B₂PN, two-dimensional crystal, ε_biax = -1.5% in plane
functional: r²SCAN
lowest optical phonon frequency at Γ (imaginary shown as negative): 24.52 cm-1

Pb2SnS3 (I4/mmm)
functional: GGA-PBEsol
lowest optical phonon frequency at Γ (imaginary shown as negative): -45.45 cm-1

zinc-blende ZnS (F4̄3m), +3% (001) biaxial strain
functional: GGA-PBEsol
lowest optical phonon frequency at Γ (imaginary shown as negative): 263.8 cm-1
isotropic average of the lattice thermal conductivity tensor at room temperature: 34.28 W/m·K
basal-plane (⊥ c) lattice thermal conductivity at room temperature: 35.50 W/m·K
c-axis κ_lat at room temperature: 31.84 W/m·K
κl,avg (300 K, no isotope scattering): 38.14 W/m·K
experiment: ZnS (cubic, F-43m): thermal conductivity = 27 W/(m K) (single crystal, undoped); unstrained ZnS (F-43m): thermal conductivity = 27 W/(m K) (300 K); unstrained ZnS (zincblende, F-43m): thermal conductivity = 0.264 W/(cm K) (273 K)

RbAgBrI (R3m)
functional: MACE-MPA-0 (machine-learned potential)
lowest optical phonon frequency at Γ (imaginary shown as negative): 19.03 cm-1

wurtzite ZnO (P6₃mc), uniaxially strained by +2.25% along [0001]
functional: MACE-MPA-0 (machine-learned potential)
lowest optical phonon frequency at Γ (imaginary shown as negative): 92.95 cm-1

vacancy-ordered double perovskite Cs₂SnCl₆, at 3 GPa
functional: GGA-PBEsol
lowest optical phonon frequency at Γ (imaginary shown as negative): 61.81 cm-1
isotropic average of the lattice thermal conductivity tensor at room temperature: 1.056 W/m·K
κl,avg (300 K, no isotope scattering): 1.064 W/m·K

lithium niobite (LiNbO₂)
functional: GGA-PBEsol
lowest optical phonon frequency at Γ (imaginary shown as negative): 70.57 cm-1
isotropic average of the lattice thermal conductivity tensor at room temperature: 22.36 W/m·K
basal-plane (⊥ c) lattice thermal conductivity at room temperature: 31.03 W/m·K
c-axis κ_lat at room temperature: 5.030 W/m·K
κl,avg (300 K, no isotope scattering): 22.75 W/m·K

rhombohedral YOF (R-3m), at 10 GPa
functional: GGA-PBEsol
lowest optical phonon frequency at Γ (imaginary shown as negative): 144.0 cm-1

TiRuAl2 (F-43m)
functional: r²SCAN
lowest optical phonon frequency at Γ (imaginary shown as negative): 192.0 cm-1

NiAgCu₂ (I4/mmm)
functional: EAM (force field)
lowest optical phonon frequency at Γ (imaginary shown as negative): 139.7 cm-1

Al₂BSb₃ (I4̄m2)
functional: GGA-PBEsol
lowest optical phonon frequency at Γ (imaginary shown as negative): 52.90 cm-1

TiNbRu₄Al₂ (Pmm2)
functional: PET-OMat-S (machine-learned potential)
lowest optical phonon frequency at Γ (imaginary shown as negative): 114.3 cm-1

HfTiC2 (P4/mmm)
functional: GGA-PBEsol
lowest optical phonon frequency at Γ (imaginary shown as negative): 227.3 cm-1
phonon-limited in-plane resistivity ρab at room temperature: 17.77 uOhm cm
ρph(300 K) along c: 16.98 uOhm cm
total EPC strength λ: 0.229
electron mean free path (EMFP) at room temperature: 16.43 nm

VTaN₂ (Imm2)
functional: GGA-PBEsol
lowest optical phonon frequency at Γ (imaginary shown as negative): 286.5 cm-1

defect chalcopyrite HgAl2Se4 (I-4)
functional: GGA-PBEsol
lowest optical phonon frequency at Γ (imaginary shown as negative): 50.05 cm-1
isotropic average of the lattice thermal conductivity tensor at room temperature: 2.270 W/m·K
basal-plane (⊥ c) lattice thermal conductivity at room temperature: 2.312 W/m·K
c-axis κ_lat at room temperature: 2.185 W/m·K
κl,avg (300 K, no isotope scattering): 2.290 W/m·K

LiPd (P6̄m2)
functional: GGA-PBE
lowest optical phonon frequency at Γ (imaginary shown as negative): 187.2 cm-1

HfSiSe4 (P-4m2)
functional: SevenNet-0 (machine-learned potential)
lowest optical phonon frequency at Γ (imaginary shown as negative): 40.00 cm-1

cubic perovskite KTaO₃, +1.5% (001) biaxial strain
functional: GGA-PBEsol
lowest optical phonon frequency at Γ (imaginary shown as negative): -136.7 cm-1

NiCuAl₂ (P4/mmm)
functional: GGA-PBEsol
lowest optical phonon frequency at Γ (imaginary shown as negative): 83.82 cm-1
phonon-limited in-plane resistivity ρab at room temperature: 6.141 uOhm cm
ρph(300 K) along c: 6.411 uOhm cm
total EPC strength λ: 0.248
electron mean free path (EMFP) at room temperature: 20.06 nm

ScY₂AlN₄ (Cmmm)
functional: GGA-PBEsol
lowest optical phonon frequency at Γ (imaginary shown as negative): -214.9 cm-1

ZB InP, under uniaxial strain of +2% in the [111] direction, other dimensions fixed
functional: LDA
lowest optical phonon frequency at Γ (imaginary shown as negative): 298.8 cm-1

InGaNSb (R3m)
functional: GGA-PBEsol
lowest optical phonon frequency at Γ (imaginary shown as negative): 57.36 cm-1

AgCuAl₂ (Fm3̄m)
functional: LDA
lowest optical phonon frequency at Γ (imaginary shown as negative): 95.16 cm-1

ScAlAs2 (P-4m2)
functional: PET-MAD-S 1.6 (machine-learned potential)
lowest optical phonon frequency at Γ (imaginary shown as negative): 72.47 cm-1

GaBPSb (P3m1)
functional: PET-OMAD-S (machine-learned potential)
lowest optical phonon frequency at Γ (imaginary shown as negative): 75.79 cm-1

B1 NaF, uniaxially strained by -1% along [111]
functional: GGA-PBEsol
lowest optical phonon frequency at Γ (imaginary shown as negative): 243.7 cm-1

Mg2MnVO6 (P4/mmm)
functional: PET-OMat-S (machine-learned potential)
lowest optical phonon frequency at Γ (imaginary shown as negative): -240.0 cm-1

Ni3Ti2S2 (R-3m)
functional: PET-OMat-S (machine-learned potential)
lowest optical phonon frequency at Γ (imaginary shown as negative): -77.34 cm-1

Li₂InAl (Fm3̄m), with the lattice vectors of Li₂AgAl
functional: GGA-PBE
lowest optical phonon frequency at Γ (imaginary shown as negative): 169.7 cm-1

cubic perovskite CsCaF₃
functional: GGA-PBEsol
lowest optical phonon frequency at Γ (imaginary shown as negative): 85.81 cm-1
isotropic average of the lattice thermal conductivity tensor at room temperature: 2.408 W/m·K
κl,avg (300 K, no isotope scattering): 2.419 W/m·K

HfNbC₂ (P6̄m2)
functional: PET-OMAD-S (machine-learned potential)
lowest optical phonon frequency at Γ (imaginary shown as negative): 122.8 cm-1

rock-salt CaSe, +1% (001) biaxial strain
functional: GGA-PBEsol
lowest optical phonon frequency at Γ (imaginary shown as negative): 168.8 cm-1
isotropic average of the lattice thermal conductivity tensor at room temperature: 13.28 W/m·K
basal-plane (⊥ c) lattice thermal conductivity at room temperature: 12.60 W/m·K
c-axis κ_lat at room temperature: 14.64 W/m·K
κl,avg (300 K, no isotope scattering): 14.39 W/m·K